huntite-type holmium aluminum borate, zirconium substituting for holmium (Zr_Ho) by HSE06 (remark: 4f levels left out) → ε(0/+) − Ev 4.59 eV, Ec − ε(0/+) 2.93 eV, ε(-/0) − Ev 6.28 eV, Ec − ε(-/0) 1.25 eV, ε(2-/-) − Ev 6.74 eV, Ec − ε(2-/-) 0.79 eV
YPuO4 (space group P4/mmm) by r2SCAN+U → size of the spin moment per plutonium atom with spin-orbit interaction included 2.77 μ_B, total spin magnetic moment with spin-orbit coupling 2.86 μB per formula unit
tavorite-type lithium cobalt fluorosulfate by r2SCAN+U → bulk/shear modulus ratio 2.13, longitudinal elastic wave velocity (vl) 5.66 km/s, shear wave velocity 3.04 km/s, Debye velocity 3.40 km/s, TD 453 K, minimum lattice thermal conductivity κ_min 1.3 W/(m·K)
Cm2SnI2 (space group P-3m1) by r2SCAN+rVV10 shifted to the HSE06 gap → long-wavelength refractive index 3.81, ion-clamped dielectric constant 14.5, refractive index n (λ = 589 nm) 2.33, double refraction at long wavelengths 1.282, Δn at 589 nm 1.324, E_onset (direct absorption, α = 1/μm) 0.60 eV
RbMoCl6 (space group Cm) by r2SCAN+U+rVV10 → volume per atom 29.1 Å³/atom
Zr4PdGe (space group P4/mcc) by r2SCAN → nearest-neighbour spacing d(Ge–Ge) 2.71 angstrom, nearest-neighbour spacing d(Pd–Pd) 2.71 angstrom, Zr–Ge nearest-neighbor distance 2.86 angstrom
K3Sr2TcO6 (space group C2/m) by r2SCAN → electron DOS effective mass 15 m_e, 300 K effective density of conduction-band states NC 1.4e+21 cm^-3, energy of the next same-spin conduction band above the lowest conduction band 0.76 eV, effective mass of a hole (m*h) 8.1 m_e, valence-band density-of-states effective mass 14 m_e, valence band effective density of states Nv at 300 K 1.4e+21 cm^-3
cubic gallium antimonide by r2SCAN+rVV10 → compression modulus 56 GPa [experimental value: bulk modulus = 57 GPa]